DFT results

formula; symmetry; case; functional; remark; atomic volume [Å³ per atom]; experiment
NbN; P-62m; -; DFT-PBEsol; -; 11.2; NbN (Fm-3m): volume = 10.52 Å³/atom (diffraction)
Zr2Ni2In; P42/mnm; -; DFT-r2SCAN; -; 17.1; -
NaTlFe2Cl8; C2/m; -; r2SCAN+U+rVV10; -; 28.4; -
BaCaNb2B8; Immm; -; PET-MAD-S 1.6 (machine-learned potential); -; 11.2; -
HfPt2Au; I4/mmm; (001) biaxial strain, ε = +1%; DFT-PBEsol; -; 16.5; -
Pb3Zn2SeSTe3; Cm; -; DFT-PBEsol; -; 30.4; -
Pd5Si2F2; P1; -; DFT-r2SCAN; -; 15.9; -
LaAuO2; R-3m; at 8 GPa; PET-OMAD-S (machine-learned potential); doubtful: it relaxed to a cell whose proportions differ from the given one's by over 8%; 17.6; -
Ti2PtAu; P4/mmm; -; DFT-r2SCAN; -; 16.1; -
ScAl2BN4; P2/m; -; DFT-PBEsol; -; 8.7; -
CsLiHgF6; P-31m; -; PET-MAD-S 1.6 (machine-learned potential); -; 18.1; -
CoPd3Se; P21; -; DFT-r2SCAN; -; 15.2; -
MgZnSe2; P-4m2; at p = 6 GPa; PET-OMat-S (machine-learned potential); -; 22.9; -
ZrTiGe; I4/mmm; -; HSE12s; -; 18.0; -
WO3; P-421m; -; vdW-DF-C09; -; 14.0; WO3 (P21/c): volume = 13.22 Å³/atom (diffraction)
Sn3SbAs; R3m; -; r2SCAN+rVV10; -; 27.2; -
Cs3ReO5; P212121; -; r2SCAN0; -; 25.3; -
WAlSe4; C2/m; -; DFT-PBEsol; -; 20.7; -
Al2SnAs2; I41md; -; r2SCAN+rVV10; -; 25.3; -
La3ThPa2N6; C2/m; -; DFT-r2SCAN; -; 17.1; -
Li3Al(BO3)2; P-1; -; DFT-r2SCAN; -; 9.5; volume = 9.58 Å³/atom (diffraction)
Sc2GeO4; R-3m; at p = 6 GPa; DFT-r2SCAN; -; 12.1; -
rock-salt CdO; -; -; PET-OMat-S (machine-learned potential); -; 13.7; volume = 12.94 Å³/atom (diffraction)
Cs2TeSe3; P21/c; -; r2SCAN+rVV10; -; 40.4; -
MgCd3S4; P-4m2; -; PET-MAD-S 1.6 (machine-learned potential); -; 24.7; -
Mg2HfTiO6; R3; +0.75% uniaxial strain along [0001]; r2SCAN-L; -; 10.8; -
BeHgGe2As4; I-42m; -; optPBE-vdW; -; 23.6; -
BaZrO3; I4/mcm; -; r2SCAN+SOC; -; 14.9; BaZrO3 (Pm-3m): volume = 14.73 Å³/atom (diffraction)
CdGa4As4Se; R3m; -; DFT-PBEsol; -; 23.6; -
HoSeF; Pnma; -; DFT-r2SCAN; -; 21.0; -
SrAu2SnSe3S; P1; -; PET-MAD-S 1.6 (machine-learned potential); -; 27.8; -
MnCrV4O12; P1; -; r2SCAN+U; -; 13.4; -